Simulation summary

r2SCAN run on fluorite-type CoSi2 finished: lattice parameter along the a axis = 5.313 Å, density = 5.098 g/cm3, ⟨d_NN⟩ = 2.301 Å, average distance between Si and its 4 nearest neighbours = 2.301 Å [measured: a = 5.36 Å (fluorite, 298 K), density 4.9 g/cm³ (cubic, 298 K)]
r2SCAN run on LiZnP (F-43m), under 6 GPa finished: lattice parameter along the a axis = 5.563 Å, density = 3.985 g/cm3, ⟨d_NN⟩ = 2.409 Å, min. Li–1NN distance = 2.409 Å, maximum first-shell bond length around lithium = 2.409 Å, change in cell volume = -7.159 % [measured: LiZnP (F-43m) at ambient pressure: a = 5.765 Å]